Zn2HgSe2Te in Cm, +2.25% shear strain between [100] and [010] / PET-MAD-S 1.6 (machine-learned potential) / lowest optical phonon at the zone centre (negative if imaginary): 26.51 cm⁻¹
yttrium oxide iodide (YOI) in Pmmn / rVV10 / lowest optical phonon at the zone centre (negative if imaginary): 10.11 cm⁻¹
zirconium vanadium arsenide ZrVAs2 in P6_3mc / DFT (PBEsol) (remark: not the ground state) / lowest optical phonon at the zone centre (negative if imaginary): 103.2 cm⁻¹
La-Rh-Ni-Zn compound LaRhNiZn in R3m / PET-OMat-S (machine-learned potential) / lowest optical phonon at the zone centre (negative if imaginary): 68.90 cm⁻¹
rock-salt TiC in Fm-3m, +1% uniaxial strain along [110] / r2SCAN meta-GGA / lowest optical phonon at the zone centre (negative if imaginary): 495.9 cm⁻¹
Ba1 Bi1 O6 Sb1 in P312 / DFT (PBEsol) / lowest optical phonon at the zone centre (negative if imaginary): 87.42 cm⁻¹ / mean electronic relative permittivity: 4.000 / long-wavelength refractive index (mean over directions): 2.000 / birefringence (extraordinary less ordinary index): -0.262
W2B3 in Imm2 / HSE06 hybrid DFT / lowest optical phonon at the zone centre (negative if imaginary): 149.2 cm⁻¹
delafossite copper aluminum dioxide in R-3m, +3% equibiaxial strain in (10-10) / DFT (PBEsol) / lowest optical phonon at the zone centre (negative if imaginary): 153.9 cm⁻¹ / mean electronic relative permittivity: 5.681 / long-wavelength refractive index (mean over directions): 2.383; vs observed: unstrained CuAlO2 (R-3m): electronic permittivity = 5.1 (single crystal, in the basal plane, fit to refractive-index dispersion from interference fringes)
H2 I1 Rb1 in Pmmn / DFT (PBEsol) (remark: doubtful: two programs disagree under PBEsol) / lowest optical phonon at the zone centre (negative if imaginary): -98.20 cm⁻¹
rubidium chromium selenide RbCrSe2 in R3m / PET-OMat-S (machine-learned potential) / lowest optical phonon at the zone centre (negative if imaginary): 45.95 cm⁻¹
lanthanum yttrium molybdenum nitride LaYMo2N6 in Amm2 / r2SCAN meta-GGA / lowest optical phonon at the zone centre (negative if imaginary): 85.81 cm⁻¹ / mean electronic relative permittivity: 8.485 / long-wavelength refractive index (mean over directions): 2.913
Ag1 Sc1 Se1 Te1 in R-3m, under 0.5 GPa pressure / DFT (PBEsol) / lowest optical phonon at the zone centre (negative if imaginary): 56.77 cm⁻¹
Hf3Ir2CuAl3 in P-62m / PET-OMat-S (machine-learned potential) / lowest optical phonon at the zone centre (negative if imaginary): 89.02 cm⁻¹
Sc3Se2S in Immm, -1% uniaxial strain along [001] / DFT (PBEsol) / lowest optical phonon at the zone centre (negative if imaginary): 83.48 cm⁻¹
Ni-Zn-Al compound Ni3Zn3Al in R-3m / HISS / lowest optical phonon at the zone centre (negative if imaginary): 92.90 cm⁻¹
S1 Te3 Zn4 in Amm2 / HSE06 hybrid DFT / lowest optical phonon at the zone centre (negative if imaginary): 45.71 cm⁻¹
Ba1 Mg2 O8 P2 in P-3 / r²SCAN+D4 / lowest optical phonon at the zone centre (negative if imaginary): 66.67 cm⁻¹ / mean electronic relative permittivity: 2.376 / long-wavelength refractive index (mean over directions): 1.542 / birefringence (extraordinary less ordinary index): 0.003
strontium lead sulfide Sr3PbS4 in Pmmm, constrained to the Sr3PbSe4 lattice / DFT (PBEsol) / lowest optical phonon at the zone centre (negative if imaginary): -68.12 cm⁻¹ / mean electronic relative permittivity: 6.162 / long-wavelength refractive index (mean over directions): 2.482
Mg2 S3 Se2 Zn3 in R3m / PET-MAD-S 1.6 (machine-learned potential) / lowest optical phonon at the zone centre (negative if imaginary): 39.51 cm⁻¹
Al3 As3 Ga1 Sb1 in R3m, uniaxial strain ε = -2.4% along [1-100] / GFN1-xTB (tight binding) / lowest optical phonon at the zone centre (negative if imaginary): 15.27 cm⁻¹
Hf4GaSi in I422 / MACE-MPA-0 (machine-learned potential) / lowest optical phonon at the zone centre (negative if imaginary): 74.79 cm⁻¹
C2 Cr1 N4 Nb4 V1 in Cm / DFT (PBEsol) / lowest optical phonon at the zone centre (negative if imaginary): 174.5 cm⁻¹
Ti-Co compound TiCo7 in Fm-3m / MACE-MPA-0 (machine-learned potential) / lowest optical phonon at the zone centre (negative if imaginary): 82.74 cm⁻¹
Cs1 Sc1 Se1 Te1 in R3m / MACE-MPA-0 (machine-learned potential) / lowest optical phonon at the zone centre (negative if imaginary): 57.90 cm⁻¹
Nb-Hf compound Nb5Hf in C2/m, uniaxial strain ε = -1.5% along [100] / r2SCAN meta-GGA / lowest optical phonon at the zone centre (negative if imaginary): 89.06 cm⁻¹
rhenium silicide Re3Si4 in I4/mmm / DFT (PBEsol) / lowest optical phonon at the zone centre (negative if imaginary): 72.56 cm⁻¹
SrPdAg4 in P-6m2 / PET-OMat-S (machine-learned potential) / lowest optical phonon at the zone centre (negative if imaginary): 55.52 cm⁻¹
Cs2GeCl5Br in I4mm / PET-OMat-S (machine-learned potential) / lowest optical phonon at the zone centre (negative if imaginary): 37.91 cm⁻¹
Mg-Zn compound Mg7Zn in Fm-3m / DFT (PBEsol) / lowest optical phonon at the zone centre (negative if imaginary): 77.02 cm⁻¹ / electron-phonon coupling constant λ: 0.373 / electrons' mean free path at 300 K: 15.39 nm
InAlSe3 in C2/m, at 3 GPa / SevenNet-l3i5+D3(BJ) (machine-learned potential) / lowest optical phonon at the zone centre (negative if imaginary): 32.21 cm⁻¹
4H-germanium / Tersoff (force field) / lowest optical phonon at the zone centre (negative if imaginary): 75.35 cm⁻¹
Mg2Hg4Se5Te in P3m1 / PET-OMat-S (machine-learned potential) / lowest optical phonon at the zone centre (negative if imaginary): 16.27 cm⁻¹